Simulation summary

[r²SCAN] monoclinic RbCr5S8 (C2/m), 300 K: median free path (heat carriers) = 16 nm, median speed (heat carriers) = 2.5 km/s, median lifetime (heat carriers) = 6.6 ps
[r²SCAN] LuRh2Cd2 (I4/mmm): shear modulus = 44 GPa, Young's modulus = 116 GPa
[r2SCAN+rVV10] orthorhombic In5P3S3 (Pmm2): bulk modulus = 43 GPa
[r²SCAN] hexagonal Zr5CuSb3 (11-20) surface (P6_3/mcm): surface energy = 1.5 J/m²
[r²SCAN] rhombohedral Ni3Ga2Al2 (R-3m): plasma frequency = 5.79 eV, rms Fermi velocity = 6.46 ×10⁵ m/s, resistivity times mean free path = 10.9 ×10⁻¹⁶ Ω m², lowest plasma frequency = 5.26 eV, highest plasma frequency = 6.04 eV, resistivity times mean free path along best axis = 10.4 ×10⁻¹⁶ Ω m²
[r2SCAN+U] cubic CaUF6 (Fm-3m): mean Bader basin volume (Ca) = 12.0 Å³, mean Bader basin volume (U) = 17.8 Å³, mean Bader basin volume (F) = 18.4 Å³
[r2SCAN+U] orthorhombic CsLuMnO3 (Cmcm): hole mass (along a) = 4.0 m_e, hole mass (along b) = 4.7 m_e, hole mass (along c) = 7.1 m_e
[r²SCAN] Y8SiSe3S4 (R-3m), neutral S vacancy (site 2 of 2), 32-atom cell, from the pure elements: formation energy = 4.9 eV
[r²SCAN] hexagonal Mn2CuZn6 (P6/mmm): net magnetic moment = 0.0 μB per atom
[HSE] rhombohedral CaSi(BO3)2 (R-3), Li dopant on a Ca site (LiCa) (remark: further charges may be stable): transition level above valence band (0/-1) = 1.00 eV, transition level below conduction band (0/-1) = 6.86 eV
[HSE06 + spin-orbit coupling] Rb6AlSb3 (P21/m): undoped Seebeck coefficient (best conducting, 600 K) = -686 μV/K, undoped Seebeck coefficient (best conducting, 900 K) = -512 μV/K, undoped Seebeck coefficient (second, 600 K) = -609 μV/K, undoped Seebeck coefficient (second, 900 K) = -454 μV/K, undoped Seebeck coefficient (third, 600 K) = -491 μV/K, undoped Seebeck coefficient (third, 900 K) = -345 μV/K
[PBEsol+DMFT] monoclinic CrPd3Pt (Cm): largest lasting moment of a d shell in the paramagnet = 3.980 μB, largest instantaneous moment of a d shell = 4.132 μB
[HSE06 + spin-orbit coupling] hexagonal IrAl3 (P6_3/mmc), conduction electrons: highest power factor over relaxation time (300 K) = 0.31 ×10¹⁰ W/(m K² s), highest power factor over relaxation time (600 K) = 0.97 ×10¹⁰ W/(m K² s), highest power factor over relaxation time (900 K) = 1.4 ×10¹⁰ W/(m K² s)
[r2SCAN+U] tetragonal MgTaMoO6 (P4_2nm): volume = 11 Å³ per atom
[r²SCAN] AgInSnS4 (Imma): electron mass (along b) = 0.17 m_e, electron mass (along c) = 0.20 m_e, electron mass (along a) = 0.22 m_e
[OFR2] BeTe (F-43m): isotropic shear modulus = 40.1 GPa, isotropic Young's modulus = 98.0 GPa, isotropic Poisson's ratio = 0.223, elastic constant C11 = 97.9 GPa, elastic constant C12 = 39.4 GPa, elastic constant C13 = 39.4 GPa [experiment: BeTe (F-43m): C11 89 GPa (film, Raman frequencies of folded acoustic phonons)]